r2SCAN + SOC run on Fr2SrTa2O7 (#139) finished: spin-orbit-induced spin splitting in the valence band = 0.00 meV, k-linear spin-splitting coefficient of the valence band = 0.00 eV Å, spin splitting Δ_CB = 0.00 meV, conduction band spin splitting parameter α_c = 0.00 eV Å
PBEsol+D3(BJ) run on CdHgZn2Te4 (Pm) finished: m_e* = 0.04 m₀
r²SCAN run on ScPt4ZnGa2 (P4/mmm) finished: resistivity–mean free path product along the worst axis = 80.1 ×10⁻¹⁶ Ω m²
r²SCAN run on BaSr2Au2 (P4/mbm) finished: intensity reflection coefficient at 450 nm = 41 %, intensity reflection coefficient at 550 nm = 58 %, intensity reflection coefficient at 633 nm = 62 %, intensity reflection coefficient at 650 nm = 63 %
r2SCAN+rVV10 run on Na2CaMgSb2 (Pmc21) finished: E_above_hull = 0.0 meV atom⁻¹, cohesive energy (E_coh) = 2.81 eV/atom, mass density = 3.55 g cm⁻³, heat of formation with spin-orbit effects included = -0.828 eV/atom
r²SCAN run on B20 MnSi (P213) finished: stiffness matrix element C11 = 356 GPa, stiffness matrix element C12 = 106 GPa, stiffness matrix element C44 = 95.1 GPa; vs expt.: C11 320.4 GPa (cubic B20, single crystal, 34 K, resonant ultrasound spectroscopy), C12 86.96 GPa (cubic B20, single crystal, 300 K, resonant ultrasound spectroscopy), C44 121.5 GPa (cubic B20, single crystal, 300 K, resonant ultrasound spectroscopy)
HISS run on In4Ga2P3Sb3 (Pmm2) finished: m_e* = 0.08 m₀
HSE run on C14H8AuFeN7 (C2/m) finished: calculated min. direct gap = 2.93 eV, calculated band gap in the presence of spin-orbit coupling = 2.82 eV, calculated E_g^dir (with SOC) = 2.91 eV
r2SCAN+U run on iron orthogermanate (Fe2GeO4) (#227) finished: highest magnetic moment on any atom = 3.48 Bohr magnetons, spontaneous magnetization = 0.00 T, FM stabilisation energy against the most favourable competing order = -3 meV per magnetic atom; vs expt.: ordered moment 4.05 μB (for Fe, the largest amplitude of a modulated moment, at 1.8 K, by neutron diffraction, on a powder)
r2SCAN+rVV10 run on amorphous Te0.5Si0.25Se0.25 (remark: a learned potential made the glass) finished: isochoric specific heat capacity from harmonic phonons at 500 K = 0.267 kJ/(kg K), isochoric specific heat capacity from harmonic phonons at 600 K = 0.270 kJ/(kg K)
r2SCAN+U run on nickel orthovanadate (Ni3V2O8) (#64), (010)-oriented surface, top layer a half-occupied layer of O, then NiVO2 finished: energy of filled surface states above the top of the valence band = 0.18 eV, empty surface state depth below E_C = 0.24 eV, directionally averaged tensile surface stress = -0.1 N/m
r²SCAN run on TiNiIrZn (I-4m2) finished: free-carrier plasma frequency = 4.64 eV, Fermi velocity v_F (rms) = 5.70 ×10⁵ m/s, product of electrical resistivity ρ and carrier mean free path λ = 13.3 ×10⁻¹⁶ Ω m², ω_p,min = 2.20 eV, largest principal plasma frequency = 7.41 eV, resistivity–mean free path product along the best axis = 5.35 ×10⁻¹⁶ Ω m²
GGA-PBEsol run on CsAgSiC (#40) finished: highest zone-center phonon frequency of the computed cell = 1206 1/cm
r²SCAN run on Mg6AuGa (#139) finished: ΔE_f = -0.18 eV/atom
r2SCAN + SOC run on Y2Cu2O2TeSe (#99) finished: spin-orbit-induced spin splitting in the valence band = 0.00 meV, k-linear spin-splitting coefficient of the valence band = 0.05 eV Å, spin splitting Δ_CB = 0.00 meV, conduction band spin splitting parameter α_c = 0.14 eV Å
r²SCAN run on Na2Ga7Ge (P-4m2) finished: mass density = 5.04 g cm⁻³, energy relative to competing phases = 30 meV atom⁻¹, cohesive energy (E_coh) = 2.74 eV/atom, DOS at the Fermi level = 0.21 per eV per atom